Computed values

BiTcO₄ (Cmcm) by r²SCAN => D_calc 7.78 g/cm3, cohesive energy per atom 4.83 eV/atom, DOS at the Fermi level 0.263 per eV per atom
KLi₂MnF₆ (P-3) by r²SCAN+U => D_calc 3.21 g/cm3, energy above the convex hull of competing phases 73 meV atom⁻¹
CrNbN₂ (P6₃/mmc) by r²SCAN => net magnetization 0.00 μ_B/atom
Li₂HF (P3m1) by r²SCAN => maximum thickness-extensional electromechanical coupling k_t² 26.5 %, maximum longitudinal piezoelectric strain coefficient 39.3 pC/N, maximum longitudinal piezoelectric constant e_33 0.95 C m⁻², max. clamped-film piezoelectric constant e31,f 1.03 C m⁻², maximum longitudinal piezoelectric voltage coefficient 379.7 mV m/N, (e31,f²/ε)_max 15.1 GPa
SrHfO3 (Pnma) by r²SCAN+rVV10 => formation energy from the elements -3.71 eV/atom; vs lab value: formation enthalpy -426.26 kcal/mol (298 K)
Co₃NiH (Pm-3m) by GGA-PBEsol => D_calc 9.02 g/cm3, DOS at the Fermi level 0.84 per eV per atom
Sc₂Rh₆P (Fm-3m) by r²SCAN, from the optical spectrum => conduction-electron plasma energy 4.30 eV
RbFeCoH₆ (P3m1), spin-restricted by r²SCAN => calculated VBM–CBM gap 0.61 eV
K₂MnAuF₈ (C2/m) by r²SCAN+U+rVV10 => calculated direct gap E_g^dir 2.30 eV
LiReO₄ (lithium perrhenate) (F-43m) by r²SCAN+U => mean atomic volume 25.1 Å3/atom; vs lab value: LiReO4 (P-1): volume 14.47 Å³/atom (diffraction)
Mg₂ZrS₄ (Cmmm) by DFT-LDA => net magnetization 0.00 μ_B/atom
Ca2HgAl (P4/mmm) by r²SCAN => mean atomic volume 26.3 Å3/atom